r2SCAN+rVV10 run on amorphous Ti70Nb30 oxide (remark: a learned potential made the glass) finished: optical relative permittivity ε_opt = 5.15, static relative permittivity = 27.3
rVV10 run on spodumene (AlLiSi2O6) finished: bulk elastic modulus = 137 GPa; vs lab value: bulk modulus = 145 GPa (resonant ultrasound spectroscopy)
DFT-r2SCAN run on CdV4O10 (space group Amm2) finished: formation energy from the elements = -2.4 eV atom⁻¹
r2SCAN with HSE06 band edges run on dialuminum triselenide (space group Cc), Mn at the Al position (Mn_Al), site 4a at 0 0.07 0 finished: ZPL (e⁻ capture at q = 0) = 2.26 eV, lattice relaxation energy for electron capture by the 0 charge state = 0.29 eV, mean phonon energy ħω for electron capture at q = 0 = 35 meV, emission maximum assuming radiative electron capture by a center of charge 0 = 1.98 eV